Computed values

compound  symmetry  system  theory  remark  theoretical band gap [eV]  experimental value
Sn2RbF5  P21/m  -  DFT-HSE06  -  4.17  -
B1 PbS  -  -  GW (G₀W₀@PBE)  -  0.77  band gap 0.41 eV (powder, diffuse reflectance)
GaInSbP3  P3m1  cell parameters taken from InGaAlP3  LAK  -  0.00  -
BiSbO4  Cmmm  under uniaxial strain of +2.4% in the [001] direction, other dimensions fixed  GW (G₀W₀@PBE)  -  1.47  -
MoTaC  P21212  nonmagnetic calculation  DFT-r2SCAN  -  0.00  -
Cr2MnSi6  Fmmm  -  DFT-r2SCAN  -  0.00  -
SrSi2  P6/mmm  -  DFT-PBE  -  0.00  SrSi2 (SrSi2 type, P4332): band gap 0.04 eV (thermal gap from carrier density at 180-300 K, Hall carrier density)
Cu2LiP2  I4/mmm  -  DFT-PBE  -  0.00  -
In3Sc2YN6  P3m1  -  PW91  -  1.33  -
Zn4P2IBr  P3m1  2 + 2 superlattice  PBE+D3(BJ)  doubtful: the gap is so narrow that the bands may be crossed or inverted  0.04  -
Ga2Li2TeSe3  C2  -  DFT-HSE06  -  2.99  -
InAl2Sb2As  Imm2  -  DFT-PBEsol  -  0.70  -